{"compound": "AgAlCd2Te4", "space_group": "I-42m", "method": "PBEsol", "mean atomic volume [A^3/atom]": 32.0}
{"compound": "Magnéli phase O13V7", "method": "r2SCAN", "mean atomic volume [A^3/atom]": 9.9, "expt.": "volume = 9.93 Å³/atom (diffraction)"}